Formula  Space group  System  Theory  Volume [Å³ per atom]  experiment
BiLa₃Se₂  P-3m1  -  r²SCAN  31.1  -
CoS₂Ti₆  P-62m  -  r²SCAN  14.4  -
Co₂Ge₂Sr  I4/mmm  -  BLYP  19.1  -
CdGe₂Tb₂  P4/mbm  -  r²SCAN  22.4  -
MoPtS₄  P312  -  r2SCAN+rVV10  19.4  -
PdRh  I4₁/amd  -  MACE-MPA-0 (machine-learned potential)  14.7  -
cesium lead chloride (CsPbCl₃)  Cmcm  -  PBEsol  33.0  CsPbCl3 (Pm-3m): volume 35.22 Å³/atom (diffraction)
PtSe₆V₂  C2/m  -  r2SCAN+rVV10  20.3  -
Ba2Al2As3  C2/m  -  r2SCAN+rVV10  27.6  -
hydrogen (H)  Pa-3  -  r2SCAN+rVV10  11.9  -
Sc₀.₅Y₀.₅B₁₂  Fm-3m  randomly mixed alloy  r²SCAN  7.9  -
Pd₄RbS₂  P4₂/mnm  -  r²SCAN  18.4  -
LaPd₃S₄  Pm-3n  -  r²SCAN  19.4  -
Br₆HfLi₂  P-31m  -  HSE06+D3  27.6  -
Ba4BiInO8  Cmmm  -  r²SCAN  17.3  -
ordered Zn₀.₂₅Hg₀.₇₅S₀.₅Te₀.₅  R3m  -  LDA  27.5  -